Crystal; Symmetry; Case; observed; Functional; Remark; Result
MgCd3Se2Te2; Cmm2; -; -; r2SCAN; -; "lowest zone-centre optic mode frequency (negative when imaginary) 37.42 cm^-1; orientation-averaged linear thermal expansion coefficient α_L(300 K) 4.970 ppm/°C; Grüneisen γ(300 K) 0.529; constant-pressure heat capacity at 300 K 192.32 J/(mol K); entropy at 298.15 K 344.08 J/(mol K)"
AlB2-type manganese diboride (MnB2); P6/mmm; -; volume = 7.93 Å³/atom (diffraction), density = 5.34 g/cm³ (hexagonal, theoretical density from lattice), bulk modulus = 169.9 GPa (powder, X-ray diffraction in a diamond anvil cell), heat capacity = 53.6 J/(mol K) (hexagonal, 298.15 K); r2SCAN; -; "equilibrium volume at 300 K 7.99 Å3/atom; mass density at 300 K 5.30 g/cm³; static bulk modulus 184 GPa; bulk modulus at 0 K 177 GPa; bulk modulus at 300 K 174 GPa; heat capacity C_p at 300 K 48.9 J/(mol K)"
α-hafnium tungstate (HfW2O8); -; -; -; r2SCAN; -; "vibrational entropy S_vib at T = 50 K 33 J/(mol K); vibrational entropy S_vib at T = 100 K 87 J/(mol K); vibrational entropy S_vib at T = 200 K 185 J/(mol K); vibrational entropy S_vib at T = 298 K 260 J/(mol K); vibrational entropy S_vib at T = 600 K 419 J/(mol K); vibrational entropy S_vib at T = 1000 K 551 J/(mol K)"
Cr2 O11 P3; C2/c; -; -; r²SCAN+U; -; "isochoric molar heat capacity at 50 K 26 J/(mol K); isochoric molar heat capacity at 100 K 85 J/(mol K); isochoric molar heat capacity at 200 K 187 J/(mol K); isochoric molar heat capacity at 298 K 251 J/(mol K); isochoric molar heat capacity at 600 K 342 J/(mol K); isochoric molar heat capacity at 1000 K 376 J/(mol K)"
Ge6Sb34Se60 glass (at.%); -; -; -; r²SCAN+rVV10; a learned potential made the glass; "vibrational entropy (300 K) 5.32 k_B per atom; zero-point energy 22.9 meV atom⁻¹"
Ca1 Ni1 P2 Pd1; I-4m2; (100) facet, 4.0 Å thick film; -; PBEsol+DMFT; -; Sommerfeld parameter γ 4.230 mJ/(mol K²)
Co2 In1 S2; I4/mmm; -; -; PBEsol+DMFT; -; Sommerfeld parameter γ 28.280 mJ/(mol K²)
Ge1 Te3; Pmm2; -; -; r²SCAN+rVV10; -; "E_hull 93 meV atom⁻¹; cohesive energy (E_coh) 2.83 eV/atom; electronic DOS g(E_F) 0.35 per eV per atom; Sommerfeld constant without mass enhancement 3.28 mJ/(mol K²); crystal density 6.29 g/cm³; ΔE_f with SOC 0.062 eV/atom"